DFT results

Ti10GeSb6 (space group P-31m) by DFT (r2SCAN) -> mean Bader charge (Ti) 1.09 e, mean Bader charge (Ge) -1.48 e, mean Bader charge (Sb) -1.57 e
SnWO4 (space group Cmmm) by DFT (r2SCAN) -> mean spins with what they induce (W) 0.37 μB
YGeNO2 (space group Imma) by DFT (PBEsol) -> lowest optical phonon at the zone centre (negative if imaginary) -58.67 cm⁻¹, mean electronic relative permittivity 6.204, long-wavelength refractive index (mean over directions) 2.491
RbLiCdO2 (space group P3m1) by DFT (PBEsol) -> lowest optical phonon at the zone centre (negative if imaginary) 73.88 cm⁻¹
Rb2CaThSe4 (space group P2/m) by r2SCAN+rVV10 -> band centre from the valence band top (filled shells, Se 4p) -1.20 eV
Na2PtI6 (space group R-3), +3% axial strain in the [11-20] direction by HSE06+D3(BJ) -> lowest optical phonon at the zone centre (negative if imaginary) 38.76 cm⁻¹
C8H18Cu3N12O6S2 (space group P-1), (1 -1 0) surface, terminated by H (out of HN) over a half-occupied layer of H, N (out of HN) and H by r2SCAN+rVV10 -> outer atoms move out from slab middle (H) -0.07 Å
BaAg2PdF6 (space group C2/m), Ba vacancy, in the growth that favours it most by r2SCAN with HSE06 band edges -> formation energy with Fermi level at valence band top (charge +2) 1.30 eV, formation energy with Fermi level at valence band top (charge 0) 0.49 eV, formation energy with Fermi level at valence band top (charge -1) 1.76 eV, formation energy with Fermi level at valence band top (charge -2) 3.58 eV
LiMg2Ga (space group Fm-3m) by r2SCAN + spin-orbit coupling (remark: The undoped crystal's own electrons and holes change the coefficient by 10 μV/K or more up to 10²¹ per cm³ at 300 K, up to 10²¹ at 600 K and up to 10²¹ at 900 K, and the second set's often at heavier doping and lower temperature too. Those values, of which some even have their sign reversed, hang on the overlap, and on giving electrons and holes the same relaxation time. r2SCAN can close a real gap. HSE06 gives these bands no gap) -> undoped Seebeck coefficient with scattering by density of states (300 K) 6 μV/K, undoped Seebeck coefficient with scattering by density of states (600 K) 11 μV/K, undoped Seebeck coefficient with scattering by density of states (900 K) 15 μV/K
BaMg2Bi2 (space group P-3m1), negative charge carriers (e⁻) by r2SCAN + spin-orbit coupling (remark: The undoped crystal's own electrons and holes change the coefficient by 10 μV/K or more up to 10¹⁸ per cm³ at 600 K and up to 10¹⁹ at 900 K, and the second set's often at heavier doping and lower temperature too. Those values hang on the gap, and on giving electrons and holes the same relaxation time. r2SCAN usually makes a gap too narrow. HSE06 gives these bands a gap of 0.50 eV) -> Seebeck coefficient at 600 K (doping 1e+18 per cm³) -496 μV/K, Seebeck coefficient at 600 K (doping 1e+19 per cm³) -421 μV/K, Seebeck coefficient at 600 K (doping 1e+20 per cm³) -231 μV/K, Seebeck coefficient at 600 K (doping 1e+21 per cm³) -78 μV/K
LiInZrS4 (space group Imma) by DFT (r2SCAN) -> electron density of states mass 0.46 m_e, effective density of conduction states at 300 K 7.9e+18 per cm³, distance to the next conduction band 0.18 eV, hole mass 1.1 m_e, hole density of states mass 5.1 m_e, effective density of valence states at 300 K 2.9e+20 per cm³
KCuThS3 (space group Cmcm) by hybrid DFT (HSE06) -> calculated band gap 3.07 eV; vs observed: optical gap = 2.95 eV (at an unstated temperature, by optical spectroscopy)
BeCdZnTe3 (space group P3m1) by hybrid DFT (HSE06) -> calculated widest gap near the Fermi level 2.077 eV, calculated gap between filled and empty levels 2.077 eV
Ba3Se2S (space group P-3m1) by r2SCAN+rVV10 -> vibrational free energy (50 K) 19 meV/atom, vibrational free energy (100 K) 13 meV/atom, vibrational free energy (200 K) -15 meV/atom, vibrational free energy (298 K) -54 meV/atom, vibrational free energy (600 K) -218 meV/atom, vibrational free energy (1000 K) -497 meV/atom
AgCu7F12 (space group R-3) by r2SCAN+U -> plasma frequency 0.66 eV, rms Fermi velocity 0.56 ×10⁵ m/s, resistivity times mean free path 69.8 ×10⁻¹⁶ Ω m², lowest plasma frequency 0.40 eV, highest plasma frequency 0.75 eV, resistivity times mean free path along best axis 55.3 ×10⁻¹⁶ Ω m²
YPS (space group P4/nmm) by DFT (r2SCAN) -> states at the Fermi level 0.077 per eV per atom
Hf7ZrO16 (space group P-1), Nb on Hf's site, site 2i at 0.33 0.09 0.97 by r2SCAN with HSE06 band edges -> emission width at 300 K (hole capture at charge 0) 0.63 eV
LuYO2(O2) (space group P3m1) by hybrid DFT (HSE06) -> calculated band gap 4.85 eV
ordered CdSe0.8S0.2 (space group P3m1) by DFT (r2SCAN) -> net magnetic moment 0.00 μB/atom
In2AlCrO6 (space group R3) by r2SCAN+U -> Curie Weiss temperature 0.24 K
Al8N2AsP3Sb2 (space group C2) by DFT (PBEsol) (remark: doubtful) -> mean electron effective mass 0.29 m_e
Ni4CuAuAl10 (space group C2) by DFT-LDA -> calculated band gap 0.00 eV
Rb2LiInF6 (space group Fm-3m) by DFT (r2SCAN) -> electrons per atom (filled shells, Rb 4p) 5.9, band centre from the valence band top (filled shells, Rb 4p) -6.37 eV, electrons per atom (filled shells, In 5s) 0.4, band centre from the valence band top (filled shells, In 5s) -3.63 eV, electrons per atom (filled shells, In 5p) 0.6, band centre from the valence band top (filled shells, In 5p) -2.25 eV
ordered Mg0.5Cd0.5Se0.5S0.5 (space group P3m1), mobile holes (h⁺) by r2SCAN + spin-orbit coupling -> Seebeck coefficient at 900 K (doping 1e+18 per cm³) 663 μV/K, Seebeck coefficient at 900 K (doping 1e+19 per cm³) 466 μV/K, Seebeck coefficient at 900 K (doping 1e+20 per cm³) 275 μV/K, Seebeck coefficient at 900 K (doping 1e+21 per cm³) 125 μV/K